r2SCAN predicts that CaYIrAg (space group P4mm, #99) has a field gradient Vzz (Ca) of -0.76 ×10²¹ V/m², a field gradient's asymmetry (Ca) of 0.00, a quadrupole coupling size (Ca) of 0.751 MHz, a highest NQR line (Ca) of 0.161 MHz, a field gradient Vzz (Y) of 1.11 ×10²¹ V/m² and a field gradient's asymmetry (Y) of 0.00.

r2SCAN+rVV10 gives a La₂O₂S (0001)/MnPS₃ (001) junction a work of separation of 0.301 J/m², a shortest distance across of 3.04 Å and an interface dipole of 0.0140 eV.

r2SCAN predicts that ScZrZnAl (space group P4mm) has a resistivity times mean free path along worst axis of 55.5 ×10⁻¹⁶ Ω m² and a spin polarisation of current of -14 %.

HSE06 + SOC predicts that holes in BaZn(CO₃)₂ (space group R3̄, #148) (remark: The holes are so heavy that they may hop rather than move in bands, which the calculation assumes) has a Seebeck coefficient at 600 K (doping 1e+18 per cm³) of 887 μV/K, a Seebeck coefficient at 600 K (doping 1e+19 per cm³) of 689 μV/K, a Seebeck coefficient at 600 K (doping 1e+20 per cm³) of 490 μV/K and a Seebeck coefficient at 600 K (doping 1e+21 per cm³) of 291 μV/K.

r2SCAN shifted to the HSE06 gap + SOC gives Bi₇Ta₃O₁₈ (space group C2/m, #12) an onset of direct absorption at 1 per μm of 3.60 eV, a calculated onset above band gap of 0.36 eV, an onset of direct absorption at 10 per μm of 4.03 eV, a direct absorption at 589 nm of 0.00 per μm and an efficiency of an ideal solar cell 0.5 μm thick by direct absorption of 0.9 %.

r2SCAN gives monoclinic LiYO₂ a gap slope with pressure of 58.8 meV/GPa, a calculated gap slope with log volume of -6.19 eV, a calculated least direct gap slope with log volume of -6.07 eV and a hydrostatic bulk modulus of 105 GPa.

HSE06 + SOC gives the Ge₀.₃₁₂₅Si₀.₆₈₇₅/Ge₀.₁₈₇₅Si₀.₈₁₂₅ interface, (001) orientation, at the in-plane lattice constant of Si₀.₇₅Ge₀.₂₅ an electron barrier from the first layer into the second of -0.108 eV, a hole barrier from the first layer into the second of 0.106 eV, a calculated first layer's gap of 1.009 eV and a calculated second layer's gap of 1.007 eV.

HSE06 predicts that BaZnGe (space group P6₃/mmc, #194) (+2.4% biaxial strain parallel to (0001), zero out-of-plane strain) (remark: without LO-TO splitting) has a top optical phonon of 170 cm-1.

r2SCAN gives Zr₂RuPtSb₂ (space group I4̄2d, #122) a rms displacement at 298 K (Sb, c) of 0.064 Å and a rms displacement at 298 K (Sb, perpendicular to c) of 0.064 Å.

HSE06 predicts that Li₄MnFe₃(BO₃)₄ (space group P1, #1) has a calculated least direct gap of 3.62 eV.

r2SCAN+rVV10 and r2SCAN predicts that Be(H₂PO₂)₂ (space group P4₁2₁2, #92) (remark: signs depend on the cell's orientation) has a piezoelectric stress coefficient (e14) of 0.03 C/m².

r2SCAN gives LaAu₅S₄ (space group P1̄, #2) a shear modulus of 12.0 GPa, a Young's modulus of 32.1 GPa, a Poisson ratio of 0.33, a density of 8.85 g/cm³, a hydrostatic bulk modulus of 25.2 GPa and a universal anisotropy index of 4.0.

r2SCAN+rVV10 predicts that Cs₄TiS₄ (space group P4₂/nmc, #137) has an energy above hull of 0.0 meV/atom, a cohesive energy of 3.84 eV/atom and a density of 3.58 g/cm³.

PBEsol gives Li₂SnS₃ (space group Imm2, #44) a volume of 21.7 Å³/atom. As measured, Li2SnS3 (C2/c) has a volume of 18.06 Å³/atom (296 K, diffraction).

r2SCAN+rVV10 gives LiAg5Br2Cl4 (space group Amm2) a quadrupole coupling size (Br) of 105 MHz and a highest NQR line (Br) of 55.4 MHz.

r2SCAN gives Y2NiRh3Ge4 (space group P-4m2) a mean Bader charge (Y) of 1.79 e, a mean Bader charge (Ni) of -0.23 e, a mean Bader charge (Rh) of -1.04 e and a mean Bader charge (Ge) of -0.06 e.